DFT-r2SCAN run on Rb2NbBr2I4 in C2/m, +1% uniaxial strain along [100] finished: average volume per atom = 39.4 Å³ per atom
DFT-r2SCAN run on Ni3ZnGaAl in Amm2, No. 38 finished: average volume per atom = 11.8 Å³ per atom
vdW-DF3-opt1 run on Ga4BAs5 in I-4, No. 82 finished: average volume per atom = 20.4 Å³ per atom
PET-MAD-S 1.6+D3(BJ) (machine-learned potential) run on Al7P3AsSb3 in R3m, No. 160 finished: average volume per atom = 24.1 Å³ per atom
DFT-HSE06 run on K3SbO4 in P-43n, No. 218, -3% biaxial strain in the (001) plane finished: average volume per atom = 20.0 Å³ per atom
r2SCAN+rVV10 run on C21H14O5 in P-1 finished: average volume per atom = 9.0 Å³ per atom
DFT-r2SCAN run on Pr4CuO7 in C2/m, No. 12 finished: average volume per atom = 14.8 Å³ per atom
PET-OMat-S (machine-learned potential) run on Y4BiS3 in I4/mmm finished: average volume per atom = 24.0 Å³ per atom
optB86b-vdW run on Fr2PdH6 in Fm-3m, No. 225, at 2 GPa finished: average volume per atom = 18.3 Å³ per atom
DFT-HSE06 run on In2B2AsP3 in Pm, No. 6 finished: average volume per atom = 18.2 Å³ per atom
DFT-PBEsol run on Cd3Ga3Bi3SeS2 in Cm finished: average volume per atom = 28.7 Å³ per atom
DFT-r2SCAN run on B1 thorium monocarbide finished: average volume per atom = 19.3 Å³ per atom
DFT-r2SCAN run on NbWRu2Rh2 in Imm2 finished: average volume per atom = 15.1 Å³ per atom
DFT-r2SCAN run on Ca2PtO4 in Pbam, No. 55 finished: average volume per atom = 12.5 Å³ per atom
PET-MAD-S 1.6 (machine-learned potential) run on Ir5Pt in Cmmm, No. 65, +2% biaxial strain in the (001) plane finished: average volume per atom = 14.8 Å³ per atom
DFT-r2SCAN run on lithium vanadium disulfide in P31m, No. 157 finished: average volume per atom = 15.8 Å³ per atom; vs measured: LiVS2 (P-3m1): volume = 15.19 Å³/atom (diffraction)
DFT-PBEsol run on U2Nb in P6/mmm finished: average volume per atom = 18.5 Å³ per atom
DFT-r2SCAN run on Rb2Sc3F11 in P21/m, No. 11 finished: average volume per atom = 15.2 Å³ per atom
DFT-PBEsol run on Sr3Mn2FeO9 in P3m1, No. 156 finished: average volume per atom = 10.9 Å³ per atom
DFT-PBEsol run on LiMg2In3 in P4/mmm, No. 123 finished: average volume per atom = 21.5 Å³ per atom
LAK run on ordered InSb0.25P0.75 in Pm-3m, No. 221 finished: average volume per atom = 23.8 Å³ per atom
DFT-r2SCAN run on La3Cu2Al2 in Immm finished: average volume per atom = 24.9 Å³ per atom
revTPSS run on tetragonal pentavanadium trisilicide finished: average volume per atom = 12.7 Å³ per atom; vs measured: volume = 13.21 Å³/atom (diffraction)
DFT-PBEsol run on Ru3Zn2Ge in P2/m finished: average volume per atom = 13.3 Å³ per atom
DFT-r2SCAN run on magnesium fluoride in Pa-3, No. 205 finished: average volume per atom = 10.0 Å³ per atom; vs measured: MgF2 (P42/mnm): volume = 10.88 Å³/atom (diffraction)
DFT-r2SCAN run on tetragonal diiron boride finished: average volume per atom = 9.1 Å³ per atom; vs measured: volume = 9.24 Å³/atom (diffraction)
optB88-vdW run on ordered In0.5Ga0.25Al0.25P0.75Sb0.25 in Cm, No. 8 finished: average volume per atom = 25.9 Å³ per atom
DFT-r2SCAN run on sodium metasilicate in Cmc21, No. 36 finished: average volume per atom = 12.7 Å³ per atom; vs measured: volume = 12.58 Å³/atom (diffraction)
DFT-r2SCAN run on Zr3Co8Cu in R3m, No. 160 finished: average volume per atom = 13.4 Å³ per atom
r2SCAN+rVV10 run on C12H8Br2O in Ccc2, No. 37 finished: average volume per atom = 11.8 Å³ per atom; vs measured: volume = 12.74 Å³/atom (293 K, diffraction)
DFT-r2SCAN run on Cu3Au8Ga2 in P2/m finished: average volume per atom = 17.3 Å³ per atom
DFT-r2SCAN run on CuSbTeO6 in P-31c finished: average volume per atom = 12.2 Å³ per atom